Simulation summary

compound; symmetry; system; functional; remark; result; experiment
tetragonal Ca2Rh3IrGe4; P-4m2; -; r²SCAN; -; "unscreened plasma energy of free electrons 4.17 eV; least unscreened plasma energy over polarisations 3.67 eV; lowest plasmon 14.76 eV; sunlight absorbed by an opaque piece 48 %; daylight through a 10 nm film 32 %; width of hyperbolic range 0.00 eV"; -
tetragonal Sc2IrO6; P42/mnm; (001) surface plane, Sc termination above 2 O, from the bulk band edges; r²SCAN; -; surface ionization energy 4.3 eV; -
cubic Cu3Al; Pm-3n; -; r²SCAN; -; "permittivity at 633 nm (ε1) 11; permittivity at 633 nm (ε2) 34"; -
orthorhombic SrSnO3; Imma; (100) in-plane biaxial strain of +1%; GGA-PBEsol; -; volume 13 Å³/atom; unstrained SrSnO3 (Pnma): volume 13.13 Å³/atom (diffraction)
NbO on AlGaAs2(001); -; -; r2SCAN with HSE06 band edges; this method failed its lab check; "electron barrier 1.03 eV; hole barrier 0.71 eV"; -
triclinic ZnInGaSe3S; P1; -; r2SCAN+rVV10; -; "nearest neighbours (Ga–S) 2.29 Å; nearest neighbours (Zn–S) 2.34 Å; nearest neighbours (Ga–Se) 2.41 Å; nearest neighbours (In–S) 2.49 Å"; -
orthorhombic Mg2Cu5Ga4; Fmmm; -; r²SCAN; -; resistivity times mean free path along worst axis 21.2 ×10⁻¹⁶ Ω m²; -
orthorhombic TiMo3B4; Amm2; -; r²SCAN; -; "states at the Fermi level per eV per atom of its element (Ti 3d) 0.63; states at the Fermi level per eV per atom of its element (Mo 4d) 0.83; states at the Fermi level per eV per atom of its element (B 2p) 0.10"; -